compound & space group & theory & volume [Å³ per atom] & observed \\
\hline
K₂CuIn₃Se₆ & C2/c, No. 15 & optB86b-vdW & 29.3 & volume 28.88 Å³/atom (293 K, diffraction) \\
Au2GaTa2Se4 & P3m1 & r2SCAN+rVV10 & 20.8 & - \\